In experiments on GeS (Pnma), the smallest direct gap is 1.6 eV (single crystal, room-temperature absorption) and the band gap is 1.59 eV (single crystal, room-temperature absorption). Within HSE06, GeS (space group I4/m) is found to have a calculated minimum vertical gap between the valence and conduction bands of 2.24 eV and a calculated energy gap including spin-orbit interaction of 1.86 eV.
Electron carriers in Cu2Al2Te3Se (space group C2) was studied in HSE06 with spin–orbit coupling, where its thermopower at 600 K for a doping level of 1e+18 cm⁻³ equals -398 uV/K, its thermopower at 600 K for a doping level of 1e+19 cm⁻³ equals -218 uV/K and its thermopower at 600 K for a doping level of 1e+20 cm⁻³ equals -134 uV/K.
Within r2SCAN, Pd4AuIn (space group C2/m) is found to have a Pd 4d PDOS at EF (states/eV/Pd atom) of 0.34, an Au 5d PDOS at EF (states/eV/Au atom) of 0.12, an In 5s PDOS at EF (states/eV/In atom) of 0.11 and an In 5p PDOS at EF (states/eV/In atom) of 0.28.
Y4GeSi3 (space group Pmm2) was studied in r2SCAN, where its density equals 4.84 g cm⁻³, its energy relative to competing phases equals 5 meV per atom, its cohesion energy equals 5.21 eV per atom and its total DOS at the Fermi energy equals 0.46 per eV per atom.
Within r2SCAN, Sr2Ni2Ir (space group Immm) is found to have a real permittivity ε′ at 633 nm of -0.24 and an absorptive part ε2 of the complex permittivity for 633 nm light of 16.
Within PBEsol, TiGaAl2 (space group I4/mmm) is found to have a C13 of 45.57 GPa, a C33 of 226.6 GPa, a C44 of 90.45 GPa, a directionally averaged bare plasma frequency of 4.426 eV, an intraband plasma frequency ωp (E ∥ ab) of 4.594 eV and a bare c-axis plasma frequency ωp,c of 4.069 eV.
SrMn2N3 (space group Cmcm) ((010) plane strained biaxially by -0.75%) was studied in PBEsol+DMFT, where its largest local d moment surviving at long times in the paramagnet equals 0.522 μ_B, its largest equal-time local magnetic moment of any d shell equals 1.980 μ_B and its quasiparticle mass renormalisation equals 1.577.
Mn2GaC (space group R-3m) was studied in r2SCAN, where its average QTAIM atomic volume of Mn equals 9.9 Å^3, its average QTAIM atomic volume of Ga equals 16.2 Å^3 and its average QTAIM atomic volume of C equals 9.3 Å^3.
Ca8Co3MnGa4As4O12 (space group P-42m) was studied in r2SCAN, where its density equals 4.96 g cm⁻³, its cohesion energy equals 4.92 eV per atom and its total DOS at the Fermi energy equals 0.164 per eV per atom.
H(i) in As2Se2S (space group C2/m) was studied in r2SCAN+rVV10 with HSE06 band edges, where its charge-state transition level (-1/+1) referenced to the VBM equals 0.83 eV and its charge-state transition level (-1/+1) under the CBM equals 0.27 eV.
Fe5O8 (space group C2/m) was studied in r2SCAN+U and HSE06, where its ε(0) equals 16.8.
The (110) surface of Ba2SrCa (space group F-43m) (9.9 Å film) was studied in PET-MAD-S 1.6 (machine-learned potential), where its surface energy γ equals 0.37 J/m2.
Within r2SCAN+rVV10, CaBi3 (space group P-1) is found to have a bare Drude plasma energy of 3.44 eV, a minimum unscreened plasma energy over polarizations of 2.03 eV, a lowest plasmon energy of 13.02 eV, a −ε′/ε″ (633 nm) of 0.11, a solar absorptance at zero transmittance of 40 % and a VLT (10 nm film) of 18 %.
Ni2AuSn4 (space group R-3m) was studied in PBEsol, where its volume equals 19.4 Å³/atom.
Electron carriers in Ca5SnS6 (space group C2/m) was studied in HSE06 with spin–orbit coupling, where its thermopower at 900 K for a doping level of 1e+18 cm⁻³ equals -643 uV/K, its thermopower at 900 K for a doping level of 1e+19 cm⁻³ equals -445 uV/K, its thermopower at 900 K for a doping level of 1e+20 cm⁻³ equals -251 uV/K and its thermopower at 900 K for a doping level of 1e+21 cm⁻³ equals -83 uV/K.
Within r2SCAN, Fe3Ir3Co8 (space group Cmmm) (uniaxial [010] strain of -3%) (remark: doubtful) is found to have an E_strained − E_unstrained of 4.629 meV per atom and a σ (uniaxial, tension positive) of -3.692 GPa.
Within r2SCAN+rVV10, R-3m Pt2Te3(0001) grown on R-3 CaSnF6(01-12) is found to have a minimum distance across the interface d_min of 2.88 Å and an interface dipole of 0.55 eV.
MgAg5Ga6 (space group C2/m) was studied in r2SCAN, where its Ag 4d PDOS at EF (states/eV/Ag atom) equals 0.058, its Ga 4s PDOS at EF (states/eV/Ga atom) equals 0.090 and its Ga 4p PDOS at EF (states/eV/Ga atom) equals 0.35.
Within r2SCAN, LiBaAgAs2 (space group I-4m2) is found to have a spectral reflectance R(λ) at 450 nm of 34 %, a spectral reflectance R(λ) at 550 nm of 42 %, a spectral reflectance R(λ) at 633 nm of 40 % and a spectral reflectance R(λ) at 650 nm of 40 %.
UIr (space group Cmcm) was studied in r2SCAN, where its unscreened plasma frequency equals 3.15 eV, its Fermi velocity vF (rms) equals 2.35 ×10⁵ m/s, its ρλ equals 13.6 ×10⁻¹⁶ Ω m², its ωp,min equals 2.35 eV, its maximum Drude plasma frequency equals 3.71 eV and its figure of merit ρλ along the optimal transport axis equals 9.50 ×10⁻¹⁶ Ω m².
the CdSe0.6875S0.3125/GaSb heterojunction grown on GaSb(110) was studied in HSE06 with spin–orbit coupling, where its hole barrier from the first layer into the second layer equals -1.571 eV, its calculated bandgap of the first layer equals 1.473 eV and its calculated bandgap of the second layer equals 0.593 eV.
Hf2SnS2Se4 (space group P3m1) ((0001) plane strained biaxially by +1.5%) was studied in PET-OMAD-S+D3(BJ) (machine-learned potential) (remark: without LO-TO splitting), where its maximum zone-center phonon frequency (no LO-TO splitting) equals 322 1/cm.
Within r2SCAN, HfZrGe4 (space group Amm2) is found to have a spectral reflectance R(λ) at 450 nm of 54 %, a spectral reflectance R(λ) at 550 nm of 56 %, a spectral reflectance R(λ) at 633 nm of 57 % and a spectral reflectance R(λ) at 650 nm of 57 %.
V2Te2O9 (space group P2_1/c) was studied in r2SCAN, where its elastic shear modulus equals 28.7 GPa, its E-modulus equals 67.3 GPa, its Poisson's ratio (μ) equals 0.17, its density equals 4.76 g cm⁻³, its hydrostatic bulk modulus equals 33.7 GPa and its universal anisotropic index equals 1.4.
Within r2SCAN, FePd6Zn2 (space group P4_2/mnm) is found to have a magnetization M of 0.47 μB per atom.
V(O) in CuAsO4 (space group C2/m) (Wyckoff 4i, x = 0.15, y = 0, z = 0.59, at equilibrium with the decomposition phases) was studied in r2SCAN+rVV10 with HSE06 band edges (remark: further charges may be stable), where its ΔEf(q = +2) with the Fermi energy at the VBM equals -0.68 eV.
P-type transport in double perovskite Sr2YNbO6 was studied in r2SCAN with spin–orbit coupling (remark: The holes are so heavy that they may hop rather than move in bands, which the calculation assumes), where its maximum PF/τ at 300 K equals 17 ×10¹⁰ W/(m K² s) and its maximum PF/τ at 600 K equals 20 ×10¹⁰ W/(m K² s).
Within r2SCAN+rVV10 with HSE06 band edges, a R-3m Bi(0001)/Pn-3m SiC2N4(111) stack (remark: this method failed a lab check: a barrier's change between two metals on one substrate) is found to have an electron barrier height of 3.21 eV and a hole barrier height of 2.35 eV.
Within strained cells' levels (r2SCAN, without spin-orbit coupling), Te7Se2 (space group P2/c) (temperature: 300, bands: hse06, carriers: holes, doping: 19) is found to have a DP constant for holes of 1.2 eV.
Within MACE-MPA-0+D3(BJ) (machine-learned potential), NaIrS2 (space group R-3m) is found to have a volume of 17.0 Å³/atom.
ZnIn2Ga (space group R3m) was studied in r2SCAN, where its elastic modulus c11 equals 65.8 GPa, its elastic modulus c12 equals 44.4 GPa, its elastic modulus c13 equals 35.4 GPa, its elastic modulus c33 equals 46.5 GPa, its elastic modulus c44 equals 8.7 GPa and its elastic modulus c14 equals -0.4 GPa.
Within DD-r2SCANH with spin-orbit coupling, CsScW2O8 (space group P-3m1) is found to have a calculated energy band gap of 7.78 eV.